## La1 Ni1 Sb1 (P6_3/mmc, #194)
the RPA on formation and cohesion (on r²SCAN's orbitals) results
RPA formation energy: -0.93 eV atom⁻¹

## α-PbO2-type calcium dichloride
the RPA on formation and cohesion (on r²SCAN's orbitals) results
RPA formation energy: -2.73 eV atom⁻¹
cohesive energy in the random-phase approximation: 4.02 eV atom⁻¹
experiment: CaCl2 (Pnnm): formation enthalpy = -795.7 kJ/mol (298 K, experimental value from the JANAF tables), cohesive energy = 4.17 eV per atom (heats of formation)

## Al2 Ir1 Rh1 (P4/mmm, #123)
the RPA on formation and cohesion (on r²SCAN's orbitals) results
RPA formation energy: -1.05 eV atom⁻¹
cohesive energy in the random-phase approximation: 5.89 eV atom⁻¹

## Mg4TeSe3 (R-3m)
the RPA on formation and cohesion (on r²SCAN's orbitals) results
RPA formation energy: -1.38 eV atom⁻¹
cohesive energy in the random-phase approximation: 3.23 eV atom⁻¹

## Ba1 Cu8 P4 (I4/m, #87)
the RPA on formation and cohesion (on r²SCAN's orbitals) results
RPA formation energy: -0.32 eV atom⁻¹
cohesive energy in the random-phase approximation: 3.49 eV atom⁻¹